Formula & Space group & Theory & Remark & Result & measured \\
\hline
Sr$_2$Sb$_2$O$_2$Se$_3$ & C2/m & r2SCAN & has imaginary modes & electronic part of the relative permittivity (ε$_{el}$) 9.79; index of refraction 3.13; optical anisotropy Δn 1.537; reflectivity below the band gap 0.266; electronic part of the polarisability (α$_{el}$) 38.4 Å³ per formula unit; max. polar LO freq. 634 cm-1 & - \\
BaYAgO$_3$ & P2$_1$/m & r2SCAN & - & electronic part of the relative permittivity (ε$_{el}$) 4.29; lattice contribution to the static dielectric constant 8.94; index of refraction 2.07; optical anisotropy Δn 0.068; reflectivity below the band gap 0.122; electronic part of the polarisability (α$_{el}$) 13.9 Å³ per formula unit & - \\
nantokite (cuprous chloride) & - & r2SCAN & - & electronic part of the relative permittivity (ε$_{el}$) 4.50; lattice contribution to the static dielectric constant 2.45; index of refraction 2.12; optical anisotropy Δn 0.000; reflectivity below the band gap 0.129; electronic part of the polarisability (α$_{el}$) 4.94 Å³ per formula unit & electronic permittivity = 3.57 (zincblende), refractive index = 1.973 (at 589 nm) \\
Ca$_5$Al$_2$Si$_3$O$_{14}$ & C2/c & r2SCAN & - & electronic part of the relative permittivity (ε$_{el}$) 3.27; lattice contribution to the static dielectric constant 12.2; index of refraction 1.81; optical anisotropy Δn 0.015; reflectivity below the band gap 0.083; electronic part of the polarisability (α$_{el}$) 25.7 Å³ per formula unit & - \\
K$_2$ZnCl$_4$ (potassium zinc chloride) & Pna2$_1$ & r²SCAN and r²SCAN+rVV10 & has imaginary modes & electronic part of the relative permittivity (ε$_{el}$) 2.53; index of refraction 1.59; optical anisotropy Δn 0.027; reflectivity below the band gap 0.052; electronic part of the polarisability (α$_{el}$) 15.5 Å³ per formula unit; max. polar LO freq. 342 cm-1 & - \\
SrGa$_2$As$_2$O & R3m & r²SCANh & - & electronic part of the relative permittivity (ε$_{el}$) 7.74; wavenumber of the lowest optical phonon at the Γ point 44 cm-1; highest optical phonon frequency for q → 0 including the nonanalytic term 671 cm-1 & - \\
Dy(SeO$_3$)Cl & Pnma & r2SCAN & - & electronic part of the relative permittivity (ε$_{el}$) 3.19; lattice contribution to the static dielectric constant 5.14; index of refraction 1.79; optical anisotropy Δn 0.100; reflectivity below the band gap 0.080; electronic part of the polarisability (α$_{el}$) 11.2 Å³ per formula unit & - \\
Ag2TiF6 & P-31m & r2SCAN & has imaginary modes & electronic part of the relative permittivity (ε$_{el}$) 3.07; lattice contribution to the static dielectric constant 5.97; index of refraction 1.75; optical anisotropy Δn 0.009; reflectivity below the band gap 0.075; electronic part of the polarisability (α$_{el}$) 12.7 Å³ per formula unit & - \\
Ta2VF12 & P-1 & HSE06 & - & electronic part of the relative permittivity (ε$_{el}$) 2.33; index of refraction 1.53; optical anisotropy Δn 0.014; reflectivity below the band gap 0.043; electronic part of the polarisability (α$_{el}$) 14.7 Å³ per formula unit & - \\
BiRuO$_4$ & P2$_1$/c & r²SCAN and PBEsol+U & - & electronic part of the relative permittivity (ε$_{el}$) 18.1; lattice contribution to the static dielectric constant 59.7; index of refraction 4.25; optical anisotropy Δn 0.815; reflectivity below the band gap 0.383; electronic part of the polarisability (α$_{el}$) 15.4 Å³ per formula unit & - \\
C13H9MnNO5 & Imma & HSE06 & - & electronic part of the relative permittivity (ε$_{el}$) 2.71; index of refraction 1.65; optical anisotropy Δn 0.154; reflectivity below the band gap 0.060; electronic part of the polarisability (α$_{el}$) 28.0 Å³ per formula unit & - \\
Ag$_2$Al$_2$Se$_3$S & C2 & HSE06 & - & electronic part of the relative permittivity (ε$_{el}$) 5.63; index of refraction 2.37; optical anisotropy Δn 0.072; reflectivity below the band gap 0.166; electronic part of the polarisability (α$_{el}$) 27.4 Å³ per formula unit & - \\
α-SnS & Pnma & r²SCAN and r²SCAN+rVV10 & - & electronic part of the relative permittivity (ε$_{el}$) 12.5; lattice contribution to the static dielectric constant 15.2; index of refraction 3.53; optical anisotropy Δn 0.279; reflectivity below the band gap 0.312; electronic part of the polarisability (α$_{el}$) 9.29 Å³ per formula unit & electronic permittivity = 19 (single crystal, along b, 300 K, oscillator fit to polarised far-infrared reflectivity); SnS (Pnma): refractive index = 3.6 (single crystal, doped, infrared reflectivity) \\
La3NbO7 & Pnma & HSE06 & - & electronic part of the relative permittivity (ε$_{el}$) 4.27; index of refraction 2.07; optical anisotropy Δn 0.035; reflectivity below the band gap 0.121; electronic part of the polarisability (α$_{el}$) 20.7 Å³ per formula unit & - \\
Ga$_3$AlSb$_4$ & P$\bar{4}$3m & HSE06 & - & electronic part of the relative permittivity (ε$_{el}$) 12.7; index of refraction 3.56; optical anisotropy Δn 0.000; reflectivity below the band gap 0.315; electronic part of the polarisability (α$_{el}$) 43.5 Å³ per formula unit & - \\
B$_4$C (boron carbide) & Cm & HSE06 & - & electronic part of the relative permittivity (ε$_{el}$) 6.50; index of refraction 2.55; optical anisotropy Δn 0.036; reflectivity below the band gap 0.191; electronic part of the polarisability (α$_{el}$) 5.58 Å³ per formula unit & B4C (R-3m): refractive index = 3.19 (at 18500 nm) \\
HgCd2S3 & Cc & r²SCAN and r²SCAN+rVV10 & - & electronic part of the relative permittivity (ε$_{el}$) 6.55; lattice contribution to the static dielectric constant 5.53; index of refraction 2.56; optical anisotropy Δn 0.011; reflectivity below the band gap 0.192; electronic part of the polarisability (α$_{el}$) 23.4 Å³ per formula unit & - \\
Tl$_2$MnSnTe$_4$ & I$\bar{4}$2m & r²SCAN+rVV10 and PBEsol+U & - & electronic part of the relative permittivity (ε$_{el}$) 13.9; lattice contribution to the static dielectric constant 16.9; index of refraction 3.73; optical anisotropy Δn 0.100; reflectivity below the band gap 0.333; electronic part of the polarisability (α$_{el}$) 49.7 Å³ per formula unit & - \\
Sr(ClO3)2 & Fdd2 & r2SCAN & has imaginary modes & electronic part of the relative permittivity (ε$_{el}$) 2.56; index of refraction 1.60; optical anisotropy Δn 0.054; reflectivity below the band gap 0.053; electronic part of the polarisability (α$_{el}$) 11.1 Å³ per formula unit; max. polar LO freq. 1083 cm-1 & - \\
GaTa2F11 & Ibam & HSE06 & - & electronic part of the relative permittivity (ε$_{el}$) 2.27; index of refraction 1.51; optical anisotropy Δn 0.035; reflectivity below the band gap 0.041; electronic part of the polarisability (α$_{el}$) 16.8 Å³ per formula unit & - \\
triclinic silver dimolybdate & - & r2SCAN & - & electronic part of the relative permittivity (ε$_{el}$) 5.48; lattice contribution to the static dielectric constant 11.2; index of refraction 2.34; optical anisotropy Δn 0.243; reflectivity below the band gap 0.161; electronic part of the polarisability (α$_{el}$) 20.9 Å³ per formula unit & - \\
K$_2$NaBP$_2$ & C2/m & HSE06 & - & electronic part of the relative permittivity (ε$_{el}$) 4.11; index of refraction 2.03; optical anisotropy Δn 0.287; reflectivity below the band gap 0.115; electronic part of the polarisability (α$_{el}$) 19.4 Å³ per formula unit & - \\
CaGa$_2$O$_4$ (calcium gallate) & P2$_1$/c & r2SCAN & - & electronic part of the relative permittivity (ε$_{el}$) 3.25; lattice contribution to the static dielectric constant 7.30; index of refraction 1.80; optical anisotropy Δn 0.054; reflectivity below the band gap 0.082; electronic part of the polarisability (α$_{el}$) 9.47 Å³ per formula unit & CaGa2O4 (phase not stated): refractive index = 1.778 (at 589 nm, greatest principal value) \\
SrLaO$_2$(O$_2$) & Cm & HSE06 & - & electronic part of the relative permittivity (ε$_{el}$) 3.36; index of refraction 1.83; optical anisotropy Δn 0.134; reflectivity below the band gap 0.087; electronic part of the polarisability (α$_{el}$) 10.5 Å³ per formula unit & - \\
TiGeWO6 & P1 & r²SCANh & - & electronic part of the relative permittivity (ε$_{el}$) 5.93; wavenumber of the lowest optical phonon at the Γ point 83 cm-1; highest optical phonon frequency for q → 0 including the nonanalytic term 973 cm-1 & - \\
BaSr$_2$MoN$_4$ & Pmn2$_1$ & r2SCAN & - & electronic part of the relative permittivity (ε$_{el}$) 5.01; lattice contribution to the static dielectric constant 6.85; index of refraction 2.24; optical anisotropy Δn 0.046; reflectivity below the band gap 0.146; electronic part of the polarisability (α$_{el}$) 22.1 Å³ per formula unit & - \\
InGa$_2$N$_3$ & Cc & HSE06 & - & electronic part of the relative permittivity (ε$_{el}$) 5.82; index of refraction 2.41; optical anisotropy Δn 0.014; reflectivity below the band gap 0.171; electronic part of the polarisability (α$_{el}$) 11.2 Å³ per formula unit & InGa2N3 (alloy, P63mc): electronic permittivity = 5.48 (film, NIR-UV spectroscopic ellipsometry) \\
NaSb$_3$F$_{10}$ & P6$_3$ & r2SCAN & - & electronic part of the relative permittivity (ε$_{el}$) 2.53; lattice contribution to the static dielectric constant 8.55; index of refraction 1.59; optical anisotropy Δn 0.096; reflectivity below the band gap 0.052; electronic part of the polarisability (α$_{el}$) 18.0 Å³ per formula unit & - \\
BiGa$_2$S$_4$ & P4/nnc & HSE06 & - & electronic part of the relative permittivity (ε$_{el}$) 6.16; index of refraction 2.48; optical anisotropy Δn 0.031; reflectivity below the band gap 0.181; electronic part of the polarisability (α$_{el}$) 26.4 Å³ per formula unit & - \\
AgNiIrF$_6$ & P$\bar{3}$1c & HSE06 & - & electronic part of the relative permittivity (ε$_{el}$) 2.57; index of refraction 1.60; optical anisotropy Δn 0.079; reflectivity below the band gap 0.053; electronic part of the polarisability (α$_{el}$) 10.4 Å³ per formula unit & - \\
litharge (lead monoxide) & - & HSE06 & - & electronic part of the relative permittivity (ε$_{el}$) 5.76; index of refraction 2.40; optical anisotropy Δn 0.099; reflectivity below the band gap 0.170; electronic part of the polarisability (α$_{el}$) 5.81 Å³ per formula unit & refractive index = 2.61 (litharge, average index, visible), size of the birefringence = 0.13 (litharge, at 671 nm, ordinary minus extraordinary index, Li light) \\
ferroelastic tripotassium sodium diselenate & - & r2SCAN & - & electronic part of the relative permittivity (ε$_{el}$) 2.42; lattice contribution to the static dielectric constant 4.18; index of refraction 1.56; optical anisotropy Δn 0.014; reflectivity below the band gap 0.047; electronic part of the polarisability (α$_{el}$) 17.0 Å³ per formula unit & - \\